DFT results

Crystal  Space group  Case  Functional  Volume [Å³/atom]  experiment
Y2MnCrO6  P2_1/c  -  r2SCAN+U  11  -
Zr6CN5  C2/m  -  DFT-r2SCAN  12  -
BaAgCu2  R-3m  -  HISS  25  -
GeI3  R-3  +3% biaxial strain in the (10-10) plane  PBEsol+D3  41  -
YAuSe2  Ima2  -  DFT-r2SCAN  24  -
CO2  Pnma  at 1.5 GPa  r2SCAN+D3(BJ)  12  CO2 (Pa-3) at ambient pressure: volume = 14.82 Å³/atom (150 K, diffraction)
SiF4  I-43m  -  HSE06+D3  16  volume = 15.83 Å³/atom (diffraction)
KLaNiN2  P2/m  -  DFT-r2SCAN  20  -
Ga0.5In0.5TaO4  P2/c  random alloy  DFT-r2SCAN  11  -
Zn2P2Se6  R-3  -  DFT-HSE06  26  -
Sr2ZrPdO6  Fm-3m  -  LC-ωPBE  13  -
CsK2BiI6  R3  -  r2SCAN+rVV10  50  -
Ni3Ge4  R-3m  -  DFT-PBEsol  14  -
Y4Ru2Rh  R-3m  -  DFT-r2SCAN  22  -
VNi2Pt  I4/mmm  -  DFT-r2SCAN  12  -
SrNiZn  C2/m  -  DFT-r2SCAN  22  -
NiSc2SiO6  R-3  -  DFT-PBEsol  10  -
Cs3RbAu2P2  Pm  +1.5% biaxial strain in the (001) plane  PET-MAD-S 1.6 (machine-learned potential)  34  -
VGaGe  Fdd2  -  DFT-r2SCAN  15  -
SrHo2PtO5  P4/mbm  -  DFT-r2SCAN  13  -
L21 Pd2ZrIn  -  -  BEEF-vdW  18  -
CsK2ScP2O8  P-3m1  -1.2% uniaxial strain along [11-20]  PET-OMAD-S (machine-learned potential)  15  unstrained CsK2ScP2O8 (P-3m1): volume = 14.72 Å³/atom (293 K, diffraction)
bridgmanite (MgSiO3)  Pnma  -  DFT-r2SCAN  8  volume = 8.13 Å³/atom (diffraction)
C6H12N2O4  P-1  -  HSE06+D3  8  volume = 8.17 Å³/atom (120 K, diffraction)